HSE run on NaPaO3 (Pm-3m, No. 221) finished: theoretical energy gap = 4.69 eV
GGA-PBEsol run on Fe3MnNi8 (C2/m) finished: theoretical energy gap = 0.00 eV
GW (G0W0@r2SCAN) run on Be2Si2AsP3 (C2, No. 5) finished: theoretical energy gap = 1.94 eV
HSE run on K2VCl3F (Immm, No. 71) (remark: not the ground state) finished: theoretical energy gap = 3.16 eV
HSE06+D3 run on In2BiP (I-42d, No. 122) finished: theoretical energy gap = 0.00 eV
PBEsol+U run on Pb5ZnSe2Te4 (P3m1, No. 156) finished: theoretical energy gap = 0.33 eV
PBEsol+D3(BJ) run on C6H4ClNO (P21) finished: theoretical energy gap = 0.44 eV
TPSSh run on CdZn4Se5 (I-4m2, No. 119) finished: theoretical energy gap = 1.85 eV; vs observed: Cd0.2Zn0.8Se (alloy, zincblende, F-43m): band gap 2.37 eV (film, 300 K, spectroscopic ellipsometry)